DFT results

Rb4Tl3In3 in Imm2 / r2SCAN+rVV10 / density: 5.77 g cm⁻³ / E_coh: 2.04 eV/atom / density of states at the Fermi level: 0.017 per eV per atom
PbZn2O4 in Imma / DFT (r2SCAN) / shear modulus of elasticity: 55 GPa / E: 147 GPa
lithium hexafluorogermanate in P-31m / r2SCAN+D4 / calculated band-gap energy: 7.43 eV
BP with a BAs content of 15% and germanium doping of 10^20.4 cm⁻³, for a growth temperature of 725 °C and an anion share of 0.6 / r2SCAN / acceptor level measured from the valence-band edge: 0.0859 eV
MnCoB2 in Pmn2_1 / DFT (PBE) / calculated band-gap energy: 0.00 eV
Cs4OCl2 in C2/m / r2SCAN+rVV10 / density: 4.24 g cm⁻³ / ΔE vs. competing phases: 29 meV/atom / E_coh: 3.06 eV/atom
L12 YPt3 in Pm-3m / DFT (r2SCAN) / formation energy from the elements: -1.06 eV/atom; vs lab value: formation enthalpy -347.6 kJ/mol (direct synthesis calorimetry)
Hf2ZrB6 in R-3m / DFT (r2SCAN) (remark: doubtful: it includes the strain energy of another functional's geometry) / mixing energy relative to HfB2 and ZrB2 in the P6/mmm structure: 0.198 meV/atom
Na6O2Te in Fm-3m / DFT (PBE) / density: 2.43 g cm⁻³ / ΔE vs. competing phases: 53 meV/atom / E_coh: 2.74 eV/atom
AlTaO4 in C2/m, Cl substituting for O (site 1 of 4), 1 in 24 / DFT (PBEsol) (remark: doubtful) / highest spin moment of any atom: 0.146 μB
Na2Be(CO3)2 in P-1 / r2SCAN+rVV10 / volume per atom: 10.8 Å3/atom
PrPdCd4 in P-6m2 / DFT (r2SCAN) / volume per atom: 22.3 Å3/atom
Na2CuP in Cmcm / r2SCAN, of the electrons alone, at long wavelengths / refractive index: 2.965 / birefringence magnitude: 1.118
NiAgCu2 in P4/mmm / DFT (r2SCAN) / volume per atom: 12.6 Å3/atom
SrNi3CuZn in P-6m2 / DFT (r2SCAN) / formation energy from the elements: -0.10 eV/atom
Ti2Ni3Pd3 in P63/mmc / DFT (r2SCAN) / formation energy from the elements: -0.49 eV/atom
Heusler LiNi2Sn, at the lattice parameters of MgNi2Sn / DFT (LDA) / calculated band-gap energy: 0.00 eV
LiAlSi in F-43m, biaxial ε∥ = +1%, (110) plane / DFT (LDA) / lowest optical phonon frequency at Γ (imaginary shown as negative): 354.7 1/cm
MoAg in Pmma / MACE-MPA-0 (machine-learned potential) / lowest optical phonon frequency at Γ (imaginary shown as negative): -51.31 1/cm
SrCaO2 in P4/mmm / PET-OMAD-S (machine-learned potential) / B0: 98 GPa
TaSi2C3 in P3m1 / r2SCAN+SOC / density of states within about 0.2 eV of the Fermi energy: 0.336 states/eV per atom
RbNF6 in R-3 / r2SCAN+rVV10 / highest zone-centre vibrational wavenumber excluding the longitudinal-optical (LO) shift: 688 1/cm / phonon frequency ω of the strongest Raman-active mode with 120 < ω < 400 cm⁻¹: 355 1/cm / absolute Raman efficiency of the dominant line in the 120–400 cm⁻¹ window: 151.0 10⁻⁹ per cm and steradian / Raman efficiency summed over all non-longitudinal modes between 120 and 400 cm⁻¹: 151.0 10⁻⁹ per cm and steradian / Raman area ratio A_peak/A_total (strongest peak within 120–400 cm⁻¹ over full spectrum): 38 %
zirconium trichloride in P6_3/mcm / r2SCAN+rVV10 / volume per atom: 26.2 Å3/atom; vs lab value: ZrCl3 (C2/m): volume 40.84 Å³/atom (diffraction)
Y3Ni2Ru4Sn5 in Immm / DFT (r2SCAN) / formation energy from the elements: -0.41 eV/atom